compound & symmetry & theory & computed electronic band gap [eV] & measured \\
\hline
Ti$_{5}$Zr$_{3}$Fe$_{3}$Li$_{4}$Na$_{9}$O$_{27}$ & P1 & DFT-HSE06 & 3.72 & - \\
Pd$_{3}$Sr$_{2}$Ge$_{5}$ & Ibam & DFT-r2SCAN & 0.00 & - \\
Ca$_{3}$Ba$_{8}$ & C2/m & DFT-r2SCAN & 0.00 & - \\
Zn$_{3}$MgTe$_{4}$ & P$\bar{4}$3m & HSE06 with spin-orbit coupling & 2.07 & Zn3MgTe4 (alloy, F-43m): band gap = 2.4 eV (UV-vis-NIR transmittance) \\
YLa$_{2}$O$_{3}$ & P$\bar{3}$m1 & HSEsol+SOC & 0.00 & - \\
AlGa$_{2}$In$_{2}$As$_{5}$ & Imm2 & r2SCANh & 1.27 & - \\
AlNaAsH & P6$_{3}$mc & GW (G₀W₀@HSE06) & 3.38 & - \\
YIn2GaN4 & Pm & M11 & 6.91 & - \\